Calculated properties

Crystal & Space group & Case & expt. & Method & Result \\
\hline
BaCeO$_3$ (barium cerate) & #148 & - & BaCeO3 (Pnma): standard entropy = 144.3 J/(mol K) (298.15 K, calorimetry), heat capacity = 114.8 J/(mol K) (polycrystal, 298.15 K, adiabatic calorimetry) & PBEsol, harmonic & ω$_{upper}$/ω$_{lower}$ for the first phonon band gap (PBEsol, 1 if none) 1; ZPE (PBEsol) 45.2 meV/atom; S$_{vib}$ (298 K, PBEsol) 140.0 J/(mol K); harmonic C$_v$(298 K) from PBEsol 108.5 J/(mol K) \\
LiBaSb & #194 & element: Sb & - & a learned potential, harmonic, at constant volume, on a structure that the potential relaxed and DFT didn't & harmonic heat capacity at 298 K by a learned potential 70.2 J/(mol K) \\
ThMn$_4$P$_2$ & #136 & element: Mn & - & r2SCAN+rVV10, harmonic & r2SCAN ratio of the top to the bottom of the first phonon gap (1 if gapless) 1.11; r2SCAN zero-point vibrational energy 37.2 meV/atom; S$_{vib}$(298 K, r2SCAN) 204.4 J/(mol K); harmonic heat capacity C$_V$ at 298 K (r2SCAN) 160.3 J/(mol K); mean vibration frequency of manganese atoms with the r²SCAN meta-GGA 182 cm-1; one-dimensional root-mean-square displacement of manganese at 298 K from r2SCAN 0.077 Å \\
CsNb$_2$O$_6$H & #9 & - & - & a learned potential, harmonic, on a structure that the potential relaxed and DFT didn't & MLIP ratio of the top to the bottom of the first phonon gap (1 if gapless) 1.14; zero-point vibrational energy (ZPVE) from a machine-learning interatomic potential 88.8 meV/atom; vibrational contribution to the entropy at T = 298 K (ML potential) 218 J/(mol K) \\
Ti$_3$NbC$_4$ & #221 & - & - & PET-OMAD-S (machine-learned potential) & average linear CTE at 300 K 7.494 ×10⁻⁶ K⁻¹; Grüneisen constant γ at 300 K 1.961; C$_p$(300 K) 142.80 J/(mol K); entropy at 298.15 K 110.96 J/(mol K) \\
delafossite CuAlO2 & R-3m & at 8 GPa & CuAlO2 (delafossite, R-3m) at ambient pressure: linear thermal expansion coefficient = 11.2 10⁻⁶/K (along a, 298 to 1273 K), linear thermal expansion coefficient = 4.1 10⁻⁶/K (along c) & PET-OMAD-S (machine-learned potential) & min. optical phonon freq. at Γ (imag. as negative) 136.4 cm-1; average linear CTE at 300 K 5.345 ×10⁻⁶ K⁻¹; basal-plane linear expansion coefficient α$_⊥$ at 300 K 8.773 ×10⁻⁶ K⁻¹; CTE ∥ c at 300 K -1.512 ×10⁻⁶ K⁻¹; Grüneisen constant γ at 300 K 1.072; C$_p$(300 K) 69.44 J/(mol K) \\
Ga$_3$P$_2$As & #156 & - & - & DFT (PBEsol) & min. optical phonon freq. at Γ (imag. as negative) 60.13 cm-1; average linear CTE at 300 K 5.236 ×10⁻⁶ K⁻¹; basal-plane linear expansion coefficient α$_⊥$ at 300 K 5.117 ×10⁻⁶ K⁻¹; CTE ∥ c at 300 K 5.475 ×10⁻⁶ K⁻¹; Grüneisen constant γ at 300 K 0.701; C$_p$(300 K) 134.46 J/(mol K) \\
InIr2Er & Fm-3m, no. 225 & - & - & PBEsol, harmonic, at constant volume & harmonic C$_v$(298 K) from PBEsol 96.4 J/(mol K) \\
ordered Mg$_{0.5}$Cd$_{0.5}$Te & #115 & - & - & DFT (PBEsol) & min. optical phonon freq. at Γ (imag. as negative) 42.58 cm-1; Grüneisen constant γ at 300 K 0.460; C$_p$(300 K) 47.92 J/(mol K); entropy at 298.15 K 86.56 J/(mol K) \\
chalcopyrite copper indium telluride (CuInTe2) & - & - & linear thermal expansion coefficient = 7.1 10⁻⁶/K, standard entropy = 180.8 J/(mol K) (298 K, integrated from measured Cp, low-temperature calorimetry) & DFT (PBEsol) & min. optical phonon freq. at Γ (imag. as negative) 49.18 cm-1; average linear CTE at 300 K 7.710 ×10⁻⁶ K⁻¹; Grüneisen constant γ at 300 K 0.868; C$_p$(300 K) 97.28 J/(mol K); entropy at 298.15 K 173.40 J/(mol K) \\
BePo (beryllium polonide) & #186 & - & - & r2SCAN, harmonic & ω$_{upper}$/ω$_{lower}$ of the lowest phonon gap (r2SCAN, 1 for no gap) 3.19; r2SCAN zero-point vibrational energy 45.9 meV/atom; S$_{vib}$(298 K, r2SCAN) 62.2 J/(mol K) \\
ordered Ba$_{0.5}$Sr$_{0.5}$F$_2$ & #123 & - & - & DFT (PBEsol) & average linear CTE at 300 K 18.35 ×10⁻⁶ K⁻¹; Grüneisen constant γ at 300 K 1.711; C$_p$(300 K) 70.89 J/(mol K); entropy at 298.15 K 89.28 J/(mol K) \\
CdSe (cadmium selenide) & #194 & - & CdSe (P63mc): linear thermal expansion coefficient = 3.8 10⁻⁶/K (300 K), heat capacity = 48.2 J/(mol K); CdSe (wurtzite, P63mc): linear thermal expansion coefficient = 4.4 10⁻⁶/K (in the basal plane, 300 K), linear thermal expansion coefficient = 2.76 10⁻⁶/K (along c, 300 K) & DFT (PBEsol) & min. optical phonon freq. at Γ (imag. as negative) 59.81 cm-1; average linear CTE at 300 K 20.11 ×10⁻⁶ K⁻¹; basal-plane linear expansion coefficient α$_⊥$ at 300 K 17.66 ×10⁻⁶ K⁻¹; CTE ∥ c at 300 K 25.01 ×10⁻⁶ K⁻¹; Grüneisen constant γ at 300 K 2.386; C$_p$(300 K) 50.96 J/(mol K) \\
MoNiAl$_2$ & #225 & - & - & DFT (PBEsol) & min. optical phonon freq. at Γ (imag. as negative) 183.5 cm-1; average linear CTE at 300 K 10.95 ×10⁻⁶ K⁻¹; Grüneisen constant γ at 300 K 1.939; C$_p$(300 K) 93.52 J/(mol K); entropy at 298.15 K 112.16 J/(mol K) \\
ordered Zn$_{0.75}$Hg$_{0.25}$Te & #215 & - & - & PET-OMAD-S (machine-learned potential) & average linear CTE at 300 K 7.787 ×10⁻⁶ K⁻¹; Grüneisen constant γ at 300 K 0.811; C$_p$(300 K) 48.62 J/(mol K); entropy at 298.15 K 88.70 J/(mol K) \\
ordered Zn$_{0.5}$Cd$_{0.5}$S & #115 & - & - & PET-OMAD-S (machine-learned potential) & average linear CTE at 300 K 5.150 ×10⁻⁶ K⁻¹; Grüneisen constant γ at 300 K 0.599; C$_p$(300 K) 45.86 J/(mol K); entropy at 298.15 K 65.56 J/(mol K) \\
CsRbSe & #129 & - & - & PBEsol, harmonic & ω$_{upper}$/ω$_{lower}$ for the first phonon band gap (PBEsol, 1 if none) 1.07; ZPE (PBEsol) 12.8 meV/atom; S$_{vib}$ (298 K, PBEsol) 163.8 J/(mol K); harmonic C$_v$(298 K) from PBEsol 74.1 J/(mol K) \\
CaBeAl$_3$ & #107 & - & - & a learned potential, harmonic, at constant volume, on a structure that the potential relaxed and DFT didn't & harmonic heat capacity at 298 K by a learned potential 107.5 J/(mol K) \\
marcasite-type OsP2 & Pnnm & - & heat capacity = 71.14 J/(mol K) (orthorhombic, 298 K) & r2SCAN, harmonic, at constant volume & harmonic heat capacity C$_V$ at 298 K (r2SCAN) 61.5 J/(mol K) \\
HoAuCd & P-62m & - & - & PBEsol, quasi-harmonic to first order, at constant pressure, with the electrons' part, if any & C$_p$ at 300 K (PBEsol) 76.2 J/(mol K) \\
TlSrIO$_6$ & #188 & temperature: 300 & - & PET-OMAD, anharmonic (SCPH), at 300 K (on a structure that the potential relaxed and DFT didn't) & MLIP-based SCPH volume V at T = 300 K 15.89 A^3/atom; vibrational entropy at 300 K by SCPH in a learned potential 216.0 J/(mol K) \\
ordered Zn$_{0.25}$Cd$_{0.75}$Te & #215 & - & - & DFT (PBEsol) & average linear CTE at 300 K 5.836 ×10⁻⁶ K⁻¹; Grüneisen constant γ at 300 K 0.624; C$_p$(300 K) 48.70 J/(mol K); entropy at 298.15 K 91.56 J/(mol K) \\
KLi2NbO4 & Ama2 & - & - & PBEsol, quasi-harmonic to first order, at constant pressure & C$_p$ at 300 K (PBEsol) 158.4 J/(mol K) \\
ilmenite-type NiMnO3 & R-3 & - & - & PBEsol, harmonic & S$_{vib}$ (298 K, PBEsol) 74.0 J/(mol K); PBEsol frequency of the softest cell-doubling mode (negative values denote imaginary modes) 139 cm-1; PBEsol maximum zone-center phonon frequency without the nonanalytic term 638 cm-1; mean vibrational frequency calculated with the PBEsol functional 401 cm-1; ZPE (PBEsol) 74.6 meV/atom; ω$_{upper}$/ω$_{lower}$ for the first phonon band gap (PBEsol, 1 if none) 1.03 \\